DFT results

When unstrained ZnCO3 (R-3c) is measured, the volume is 9.39 Å³/atom (diffraction). With PET-MAD-S 1.6 (machine-learned potential), we obtain for smithsonite (ZnCO3) in R-3c (-1% biaxial strain in the (11-20) plane) a volume of 9.2 Å³/atom.
Calculations on ZnIrTa in Cmcm, No. 63 with r²SCAN yield a volume of 15.7 Å³/atom.
Calculations on K$_4$Na$_2$SbBi in P$\bar{6}$m2, No. 187 (-3.6% axial strain in the [1$\bar{1}$00] direction) with GGA-PBEsol yield a volume of 36.8 Å³/atom.
With SevenNet-l3i5 (machine-learned potential), we obtain for AgB in I4/mmm a volume of 14.7 Å³/atom.
Calculations on Zr$_4$N$_5$ in I4/m, No. 87 with r²SCAN yield a volume of 13.1 Å³/atom.
Calculations on BiIn$_2$SbSe$_4$Te$_2$ in Cm, No. 8 with r2SCAN+D3(BJ) yield a volume of 28.6 Å³/atom.
With GGA-PBEsol, we obtain for BiHg$_2$SbAs$_2$ in Pm, No. 6 ((1,1) superlattice) a volume of 26.8 Å³/atom.
With GGA-PBEsol, we obtain for Sc6InN7 in R-3 a volume of 11.3 Å³/atom.